First-principles data

DFT (PBE) predicts that phosphorus oxynitride (PON) (space group #155) has a magnetic moment of 0.00 μB/atom.
r2SCAN meta-GGA predicts that LiMnGe (space group P21/m) has a largest atomic moment of 3.73 μB, a magnetisation of 0.00 T, a size of the spin polarisation at Fermi level of 0.0 % and a lead of parallel spins over the best other order of -162.7 meV per magnetic atom.
r2SCAN+rVV10 gives Au₆Cs₄S₅ (space group #157) a volume of 31.5 Å³/atom. In experiments on it, the volume is 32.04 Å³/atom (diffraction).
VASP (PBEsol with hybrid band edges) predicts that boron-doped silicon with a dopant concentration of 10^20.25 cm⁻³, grown at 900 °C under a hydrogen partial pressure of 10^0 bar and subsequently annealed at 725 °C has a log10 of the holes per cm³ of 20.25, a log10 of the compensating charge per cm³ of 13.75 and a supersaturation of 0.434 eV.